Computed values

Within r2SCAN, Ni6Cu5Ge (space group #71) is found to have an avg. Im ε_inter for λ from 800 to 2500 nm of 35.

CaZrGeO5 (space group #15) (+1.6% (001) biaxial strain, out-of-plane dimension fixed) was studied in DD-RSH-CAM, where its computed minimum vertical band gap equals 7.293 eV.

Within PBEsol, Cu2CdGeSe3Te (space group #8) (+0.5% [010] uniaxial strain) is found to have a lowest Γ-point phonon frequency excluding acoustic modes (imaginary reported as negative) of 43.27 cm-1.

Within HISS+SOC, Mg2ZnGa5 (space group #65) is found to have a computed bandgap energy of 0.00 eV.

Within r2SCAN+rVV10, Y8MgS4 (space group #87) is found to have a mean Bader charge on yttrium atoms of 1.05 e, a mean Bader charge on magnesium atoms of -1.29 e and a mean Bader charge on sulfur atoms of -1.78 e.

Within r2SCAN, Mn2Rh3Ga (space group #65) is found to have a nearest-neighbour Rh–Ga distance of 2.56 Å and a nearest-neighbour Mn–Rh distance of 2.61 Å.

ordered Ga0.6Al0.4N (space group #119) was studied in r2SCAN, where its computed minimum vertical band gap equals 2.946 eV. Experimentally, Ga0.6Al0.4N (alloy, wurtzite, P63mc) has a band gap of 4.22 eV (film, 295 K, optical transmission).

Within BEEF-vdW, CaAl2Te4 (space group I422) is found to have a compression modulus of 26 GPa.